DFT results

In experiments on Ag2HgO2 (P43212), the volume is 16.05 Å³/atom (diffraction).
Q: What does r2SCAN give for tetragonal Ag2HgO2 (P43212, #96)?
A: The volume is 16.2 Å^3/atom.

In experiments on CaSi2O5 (C2/c), the volume is 10.00 Å³/atom (diffraction).
Q: What does vdW-DF3-opt2 give for titanite-type CaSi2O5 (C2/c)?
A: The volume is 10.1 Å^3/atom.

Q: What does HSE06 give for triclinic InPS2Se2 (P1, #1)?
A: The volume is 27.3 Å^3/atom.

Q: What does r2SCAN give for hexagonal BaNi2Ga9 (P6/mmm, #191)?
A: The volume is 18.0 Å^3/atom.

Task: estimate the r2SCAN result for orthorhombic Mo3IrB3 (Cmcm, #63).
Answer: volume 11.0 Å^3/atom

Task: estimate the r2SCAN result for tetragonal Hf4PdAg (P4/mmm, #123).
Answer: volume 19.8 Å^3/atom

When unstrained SnSe (Fm-3m) is measured, the volume is 27.27 Å³/atom (diffraction).
Q: What does rev-vdW-DF2 give for α-tin selenide (Pnma, #62) (-0.75% axial strain in the [001] direction)?
A: The volume is 27.3 Å^3/atom.

As measured, NbBr5 (P-1) has a volume of 30.28 Å³/atom (215 K, diffraction).
Q: What does r²SCAN+rVV10 give for NbBr5 (P-1)?
A: The volume is 30.6 Å^3/atom.